Computed values

Task: estimate the DFT-r2SCAN result for K4HfTi3Te8 [R-3m].
Answer: volume 31 Å³/atom

Task: estimate the DFT-PBEsol result for AuInSe2 [R3m].
Answer: volume 22 Å³/atom

Q: What does DFT-HSE06 give for BaSrIrNiO6 [F-43m]?
A: The volume is 13 Å³/atom.

Q: What does PBE0 give for CsAgGeF6 [P312]?
A: The volume is 21 Å³/atom.

Q: What does M06-SX give for BeCu2Cl4 [I-42m]?
A: The volume is 20 Å³/atom.

Task: estimate the BLYP result for Cr3Mo3Si2 [R-3] (at 7.5 gigapascals).
Answer: volume 13 Å³/atom

Task: estimate the DFT-r2SCAN result for BaCu3Si [P4/nmm].
Answer: volume 19 Å³/atom

Q: What does r2SCAN+SOC give for W2NiPt [Pmm2] (at 2 GPa)?
A: The volume is 14 Å³/atom.

Q: What does DFT-r2SCAN give for TiNb2VN4 [Pmm2]?
A: The volume is 10 Å³/atom.

Q: What does DFT-r2SCAN give for Y2Rh3Ga5 [Ibam]?
A: The volume is 18 Å³/atom.

Task: estimate the SevenNet-0 (machine-learned potential) result for MnFeCo20Cu2 [Amm2].
Answer: volume 11 Å³/atom

Q: What does DFT-r2SCAN give for Ca2Mn2C3 [C2/m]?
A: The volume is 13 Å³/atom.

Q: What does DFT-r2SCAN give for TiNb5 [Cmmm]?
A: The volume is 18 Å³/atom.

Task: estimate the DFT-PBEsol result for Sr2Na2NiO2Se2 [I4/mmm].
Answer: volume 18 Å³/atom

Q: What does r2SCAN+rVV10 give for antiperovskite Sr3PbO [Pm-3m]?
A: The volume is 27 Å³/atom.
Experiment gives it a volume of 27.32 Å³/atom (diffraction).

Task: estimate the DFT-r2SCAN result for NaLi2Bi3S6 [C2/m].
Answer: volume 22 Å³/atom

Task: estimate the DFT-r2SCAN result for TiCuAl [Imma].
Answer: volume 14 Å³/atom

Task: estimate the DFT-PBEsol result for Pb2AlNbO6 [P4/mmm].
Answer: volume 12 Å³/atom

Q: What does DFT-r2SCAN give for Ti5Ga2Sn [I4/mcm]?
A: The volume is 17 Å³/atom.

Task: estimate the DFT-r2SCAN result for NiIr2S4 [Fd-3m].
Answer: volume 17 Å³/atom

Task: estimate the SCAN+rVV10 result for CSi3 [P-6m2].
Answer: volume 15 Å³/atom

Q: What does rev-vdW-DF2 give for InAl3P3Sb [Pmm2]?
A: The volume is 24 Å³/atom.

Task: estimate the DFT-r2SCAN result for K3I2Br [P-3m1].
Answer: volume 42 Å³/atom

Q: What does HISS+SOC give for Hf3TaN [Pm-3m]?
A: The volume is 18 Å³/atom.